Computed values

C2BiO3 (C2/m); LDA; hole mass (harmonic mean over directions): 0.607 m_e
B2 HfRu; rev-vdW-DF2; formation energy: -0.79 eV per atom; vs experiment: formation enthalpy = -183.6 kJ/mol (calorimetry)
monoclinic MgPd8In2 (C2/m); r2SCAN; volume: 15.9 Å³ per atom
monoclinic Cu2TiSe3 (C2/m), Br_Se center, Wyckoff position 4i (0.09, 0, 0.84), at the chemical potential limit that most favours the defect; r2SCAN with HSE06 band edges (remark: further charges may be stable); formation energy with Fermi level in mid gap: 0.61 eV
PdAu2Sn4 (R-3m); r2SCAN; elastic constant (C11): 108 GPa; elastic constant (C12): 76.5 GPa; elastic constant (C13): 67.8 GPa; elastic constant (C33): 121 GPa; elastic constant (C44): 13.9 GPa; elastic constant (C14): -0.5 GPa
orthorhombic SrCaCuAu (Amm2); r2SCAN; interband ε2 (0.5 eV): 45; interband ε2 (0.75 eV): 39; interband ε2 (1 eV): 27; interband ε2 (1.25 eV): 16; interband ε2 (1.5 eV): 12; interband ε2 (2 eV): 11
monoclinic K2Dy4Cu4S9 (C2/m); r2SCAN; volume: 21.1 Å³ per atom; vs experiment: volume = 21.20 Å³/atom (diffraction)
Ti2Fe2Rh2InGa (P-4m2); r2SCAN; shear modulus: 64.8 GPa; Young's modulus: 171 GPa; Poisson ratio: 0.32; density: 8.58 g/cm³; hydrostatic bulk modulus: 159 GPa; universal anisotropy index: 1.1
monoclinic Ba2Ni (C2/m); r2SCAN; density: 4.10 g/cm³; cohesive energy: 2.89 eV/atom; states at Fermi level: 0.74 per eV per atom
CsCl-type HfRh; r2SCAN; mean phonon frequency (Hf): 111 cm-1; mean phonon frequency (Rh): 85 cm-1
rhombohedral Ti2Pt2GePb (R3m); rev-vdW-DF2; volume: 19.7 Å³ per atom
rhombohedral MgHf2C (R3m); MACE-MPA-0 (machine-learned potential); elastic constant C44: 28.15 GPa; Poisson's ratio (Hill average): 0.289
tetragonal Mg6MnFeO8 (P4/mmm); r2SCAN+U; electron mass (in the ab plane): 0.35 m_e; electron mass (along c): 0.36 m_e
monoclinic Rb3CeU2Se6 (C2/m); r2SCAN+rVV10; electron mass (along a): 0.42 m_e; electron mass (along b): 0.43 m_e; electron mass (normal to the ab plane): 0.75 m_e
tetragonal LaNi2As2 (P4/nmm); r2SCAN; magnetic moment: 0.00 μB per atom
Ni3Lu electrode on amorphous SiO2; r2SCAN with HSE06 band edges (remark: a learned potential made the glass; doubtful); hole barrier: 5.17 eV
orthorhombic Rb2KCdCl5 (Immm); r2SCAN+rVV10; quadrupole coupling size (K): 1.20 MHz; highest NQR line (K): 0.671 MHz; field gradient Vzz (Cd): 0.73 ×10²¹ V/m²; field gradient's asymmetry (Cd): 0.90
SrS (100) (Fm-3m) on SnO2 (100) (P4_2/mnm); r2SCAN+rVV10; work of separation: 0.554 J/m²; shortest distance across: 2.52 Å; interface dipole: -1.67 eV
ZnAl2S4 (Fd-3m), In on Zn's site; r2SCAN with HSE06 band edges; zero phonon line (hole capture at charge -1): 2.94 eV; relaxation energy (hole capture at charge -1): 0.68 eV; mean phonon energy (hole capture at charge -1): 23 meV; classical barrier to nonradiative capture (hole capture at charge -1): 1.90 eV; emission peak if radiative (hole capture at charge -1): 2.27 eV; emission width at 300 K (hole capture at charge -1): 0.45 eV
monoclinic ordered Ba0.5Sr0.5SbO3 (Cm); MS1; onset of strong absorption (10 per μm): 1.845 eV; reflectance at 589 nm: 37.16 %; refractive index at 589 nm: 3.079; extinction coefficient at 589 nm: 1.720; refractive index at 193 nm: 2.180; extinction coefficient at 193 nm: 0.999
orthorhombic Hf2CuZn3 (Fmmm); r2SCAN; width of hyperbolic range: 0.00 eV; mean interband ε2 from 800 to 2500 nm: 16
tetragonal Li4US5 (I4/m); HSE06; calculated least direct gap: 2.06 eV; calculated band gap with spin-orbit coupling: 1.74 eV; calculated least direct gap with spin-orbit coupling: 1.74 eV
CuAlS2 (P-4m2), Si on Al's site; r2SCAN with HSE06 band edges; unpaired electrons (charge +1): 0.00; unpaired electrons (charge 0): 1; unpaired electrons (charge -1): 0.00
hexagonal Ca3Ir(CN)3 (P6_3/m); r2SCAN; gap slope with pressure: -8.5 meV/GPa; calculated gap slope with log volume: 0.62 eV; calculated least direct gap slope with log volume: 0.16 eV; hydrostatic bulk modulus: 73.0 GPa